Laboratory data

ErSnPd2 (Fm-3m, Z = 4, diffraction) | measured | cell volume V 299.7 Å³
FeTiO3 (ilmenite, R-3, hexagonal axes, Z = 6, natural lunar crystal, near stoichiometric, X-ray diffraction) | measured | cell volume V 315.5 Å³
Cu3Mo2H2O10 (P-1, 17 atoms per cell, 296 K, diffraction) | measured | cell volume V 207.2 Å³
Mn2SnRh (I-4m2, 8 atoms per cell, 295 K, Guinier powder XRD with LaB6 standard) | measured | cell volume V 121.9 Å³
Nb3Au2 (I4/mmm, 10 atoms per cell, diffraction) | measured | cell volume V 173.4 Å³
Na3PuO4 (Fmmm, 64 atoms per cell, 295 K, powder X-ray diffraction) | measured | cell volume V 852.3 Å³
Co(AsO3)2 (P-31m, 9 atoms per cell, neutron powder diffraction) | measured | cell volume V 88.86 Å³
Hg2Mn2F6S (Fd-3m, 88 atoms per cell, diffraction) | measured | cell volume V 1315 Å³
Fe3O4 (magnetite, Fd-3m, Z = 8, polycrystal, synthetic, Bridgman-grown) | measured | cell volume V 591.6 Å³
CdGd (CsCl type, Pm-3m, 2 atoms per cell, 298 K) | measured | cell volume V 52.65 Å³
Cu2Te (fcc cubic, Fm-3m, 12 atoms per cell) | measured | cell volume V 227 Å³
C4H4ON4 (P21/c, 52 atoms per cell, 293 K, diffraction) | measured | cell volume V 614.7 Å³
Ca2Si (Pnma, Z = 4, powder, diffraction) | measured | cell volume V 335.2 Å³
RbBS3 (P21/c, 20 atoms per cell, diffraction) | measured | cell volume V 466.6 Å³
La2O2Sb (anti-ThCr2Si2 type tetragonal, I4/mmm, Z = 2, powder) | measured | cell volume V 226.7 Å³
K3Nb3B2O12 (P31m, Z = 1, diffraction) | measured | cell volume V 263.1 Å³